Simulation summary

| Crystal | Symmetry | Case | Theory | Result | experimental value |
|---|---|---|---|---|---|
| Ba2SrHf2O7 | I4/mmm | - | HSE06 | a-axis length 4.146 angstrom; unit-cell edge length c 21.65 angstrom; volumetric mass density 7.419 g/cm³; average nearest-neighbor distance ⟨dNN⟩ 2.239 angstrom | - |
| InAl2NAs2 | Cm | - | r2SCAN | a-axis length 12.69 angstrom; b-axis length 3.744 angstrom; unit-cell edge length c 5.322 angstrom; volumetric mass density 4.761 g/cm³; average nearest-neighbor distance ⟨dNN⟩ 2.155 angstrom; cell angle beta (conventional cell) 113.4 deg | - |
| TlCdAsBr6 | P312 | - | PBEsol | a-axis length 6.946 angstrom; unit-cell edge length c 7.136 angstrom | - |
| CoVS3 | P21/m | - | r2SCAN | a-axis length 5.955 angstrom; b-axis length 3.280 angstrom; unit-cell edge length c 8.022 angstrom; volumetric mass density 4.533 g/cm³; average nearest-neighbor distance ⟨dNN⟩ 2.256 angstrom; cell angle beta (conventional cell) 105.5 deg | - |
| Mo2FeB2 (molybdenum iron boride) | P4/mbm | Ga_B, 1 in 12 | r2SCAN | a-axis length 5.828 angstrom; unit-cell edge length c 3.178 angstrom; average nearest-neighbor distance at the doped site 2.082 angstrom; ΔV/V (per-atom volumes) 3.317 % | - |
| scandium orthoaluminate perovskite | - | - | r2SCAN+D3 | a-axis length 5.211 angstrom; b-axis length 7.180 angstrom; unit-cell edge length c 4.913 angstrom | a = 5.231, b = 7.2, c = 4.936 Å (293 K, diffraction, on the paper's own axes) |
| AgZnGaSe3 | Cm | - | HSE06 | a-axis length 13.62 angstrom; b-axis length 4.028 angstrom; unit-cell edge length c 5.951 angstrom; volumetric mass density 5.423 g/cm³; average nearest-neighbor distance ⟨dNN⟩ 2.451 angstrom; cell angle beta (conventional cell) 115.8 deg | - |
| CsCl-type LuIr | - | - | r2SCAN | a-axis length 3.341 angstrom | a = 3.332 Å (CsCl type) |
| famatinite Cu3SbS4 | - | In_Sb, 1 in 4 | r2SCAN | a-axis length 5.361 angstrom; unit-cell edge length c 10.75 angstrom; ⟨dNN⟩ (dopant site, 4-fold coordination) 2.463 angstrom; ΔV/V (per-atom volumes) -0.293 % | - |
| Ag6Al | C2/m | Au substituting for Ag (next to 11 Ag and 1 Al), 1 in 24 | r2SCAN | a-axis length 9.109 angstrom; b-axis length 4.114 angstrom; unit-cell edge length c 6.397 angstrom; ⟨dNN⟩ (dopant site, 12-fold coordination) 2.900 angstrom; ΔV/V (per-atom volumes) 0.034 % | - |
| Pb2Zn3S5 | R3m | at 3 GPa | r2SCAN | a-axis length 3.828 angstrom; unit-cell edge length c 55.28 angstrom; volumetric mass density 5.475 g/cm³; average nearest-neighbor distance ⟨dNN⟩ 2.396 angstrom | - |
| Ir2Rh2Cu | Cm | at 5 GPa | r2SCAN | a-axis length 8.407 angstrom; b-axis length 3.764 angstrom; unit-cell edge length c 5.947 angstrom; volumetric mass density 16.30 g/cm³; average nearest-neighbor distance ⟨dNN⟩ 2.642 angstrom; smallest first-neighbour distance of copper 2.638 angstrom | - |
| MgAl2Se4 | I-42m | Cl_Se, 1 in 20 | PBEsol | a-axis length 5.474 angstrom; unit-cell edge length c 11.60 angstrom; ⟨dNN⟩ (dopant site, 3-fold coordination) 2.489 angstrom; ΔV/V (per-atom volumes) 0.433 % | - |
| 1T-palladium ditelluride | - | +1% uniaxial strain along [11-20] | r2SCAN | a-axis length 4.069 angstrom; unit-cell edge length c 5.236 angstrom; volumetric mass density 7.947 g/cm³; average nearest-neighbor distance ⟨dNN⟩ 2.720 angstrom; smallest first-neighbour distance of tellurium 2.720 angstrom; distance from Te to its farthest first-shell neighbor 2.724 angstrom | unstrained PdTe2 (Cd(OH)2 (C6) type, P-3m1): density 8.3 g/cm³ (single crystal, X-ray density); unstrained PdTe2 (Cd(OH)2 type, P-3m1): a = 4.037, c = 5.126 Å (293 K, X-ray powder diffraction) |
| Nb5In | P4/mmm | +2.4% biaxial strain in the (001) plane | r2SCAN | a-axis length 3.498 angstrom; unit-cell edge length c 9.345 angstrom; volumetric mass density 8.413 g/cm³; average nearest-neighbor distance ⟨dNN⟩ 2.894 angstrom; smallest first-neighbour distance of indium 2.967 angstrom; distance from In to its farthest first-shell neighbor 3.498 angstrom | - |
| pyrochlore Y2V2O7 | - | at 4.5 GPa | r2SCAN | a-axis length 9.935 angstrom; volumetric mass density 5.306 g/cm³; average nearest-neighbor distance ⟨dNN⟩ 1.981 angstrom; smallest first-neighbour distance of yttrium 2.151 angstrom; distance from Y to its farthest first-shell neighbor 2.151 angstrom; volumetric strain -1.966 % | Y2V2O7 (Fd-3m) at ambient pressure: a = 10.014 Å (X-ray diffraction) |
| CoCrO4 (cobaltous chromate) | C2/c | Nb_Cr, 1 in 6 | r2SCAN | a-axis length 5.548 angstrom; b-axis length 8.227 angstrom; unit-cell edge length c 6.210 angstrom; ⟨dNN⟩ (dopant site, 4-fold coordination) 1.846 angstrom; ΔV/V (per-atom volumes) 1.821 % | - |
| WNi3Zn2 | P4/mmm | - | r2SCAN | a-axis length 2.664 angstrom; unit-cell edge length c 10.20 angstrom; volumetric mass density 11.25 g/cm³; average nearest-neighbor distance ⟨dNN⟩ 2.517 angstrom | - |
| Mg2ZnO3 | Immm | - | r2SCAN | a-axis length 2.992 angstrom; b-axis length 4.223 angstrom; unit-cell edge length c 8.963 angstrom; volumetric mass density 4.751 g/cm³; average nearest-neighbor distance ⟨dNN⟩ 2.100 angstrom; average distance between Zn and its 6 nearest neighbours 2.130 angstrom | - |
| AuSn2Bi | R3m | - | r2SCAN | a-axis length 4.290 angstrom; unit-cell edge length c 20.62 angstrom; volumetric mass density 9.752 g/cm³; average nearest-neighbor distance ⟨dNN⟩ 2.920 angstrom; closest atom–atom distance 2.825 angstrom | - |
| VFe4AlSi2 | R-3m | R-3m order with 100% unlike pairs | r2SCAN | a-axis length 3.922 angstrom; unit-cell edge length c 19.25 angstrom; volumetric mass density 6.947 g/cm³; average nearest-neighbor distance ⟨dNN⟩ 2.387 angstrom | - |
| orthorhombic magnesium germanium nitride | - | Ni_Ge, 1 in 8 | r2SCAN | a-axis length 5.512 angstrom; b-axis length 6.601 angstrom; unit-cell edge length c 5.174 angstrom; ⟨dNN⟩ (dopant site, 4-fold coordination) 1.893 angstrom; ΔV/V (per-atom volumes) 0.252 % | - |
| Ni3Cu7 | C2/m | - | r2SCAN | a-axis length 12.73 angstrom; b-axis length 3.557 angstrom; unit-cell edge length c 4.998 angstrom; volumetric mass density 9.310 g/cm³; average nearest-neighbor distance ⟨dNN⟩ 2.484 angstrom; cell angle beta (conventional cell) 101.9 deg | - |
| La2TiZnAs2O2 | P-4m2 | - | r2SCAN | a-axis length 4.084 angstrom; unit-cell edge length c 9.239 angstrom; volumetric mass density 6.174 g/cm³; average nearest-neighbor distance ⟨dNN⟩ 2.469 angstrom; smallest first-neighbour distance of arsenic 2.562 angstrom; distance from As to its farthest first-shell neighbor 2.562 angstrom | - |
| Na2Ti3O7 (disodium trititanate) | P21/m | - | rev-vdW-DF2 | a-axis length 8.580 angstrom; b-axis length 3.797 angstrom; unit-cell edge length c 9.154 angstrom; lattice angle β 101.78 deg | - |
| Ru5Rh3Pt2 | P3m1 | - | r2SCAN | a-axis length 2.718 angstrom; unit-cell edge length c 21.82 angstrom | - |
| HfNbO4 | P-421m | N_O (next to 2 Hf and 1 Nb), 1 in 16 | r2SCAN | a-axis length 4.819 angstrom; unit-cell edge length c 6.327 angstrom; ⟨dNN⟩ (dopant site, 3-fold coordination) 2.022 angstrom; ΔV/V (per-atom volumes) 0.072 % | - |
| Na2Pd3O4 | Immm | - | PBEsol | a-axis length 3.048 angstrom; b-axis length 5.428 angstrom; unit-cell edge length c 13.20 angstrom | - |
| MgSiO3 | P21/c | +3% biaxial strain in the (100) plane | r2SCAN | a-axis length 18.04 angstrom; b-axis length 9.086 angstrom; unit-cell edge length c 5.337 angstrom; volumetric mass density 3.050 g/cm³; average nearest-neighbor distance ⟨dNN⟩ 1.700 angstrom; smallest first-neighbour distance of silicon 1.594 angstrom | unstrained MgSiO3 (enstatite, Pbca): density 3.19 g/cm³ (initial density before shock) |
| InGa4Sb5 | R3m | +1.2% biaxial strain in the (0001) plane | r2SCAN | a-axis length 4.449 angstrom; unit-cell edge length c 53.64 angstrom; volumetric mass density 5.432 g/cm³; average nearest-neighbor distance ⟨dNN⟩ 2.675 angstrom; smallest first-neighbour distance of gallium 2.652 angstrom; distance from Ga to its farthest first-shell neighbor 2.703 angstrom | - |
| ScZrTi2P2 | I4mm | - | PBEsol | a-axis length 3.667 angstrom; unit-cell edge length c 14.28 angstrom; volumetric mass density 5.085 g/cm³; average nearest-neighbor distance ⟨dNN⟩ 2.628 angstrom | - |
| Cs2ScAlTe4 | C2 | - | r2SCAN | a-axis length 8.455 angstrom; b-axis length 13.62 angstrom; unit-cell edge length c 6.628 angstrom; volumetric mass density 4.016 g/cm³; average nearest-neighbor distance ⟨dNN⟩ 2.996 angstrom; cell angle beta (conventional cell) 113.2 deg | - |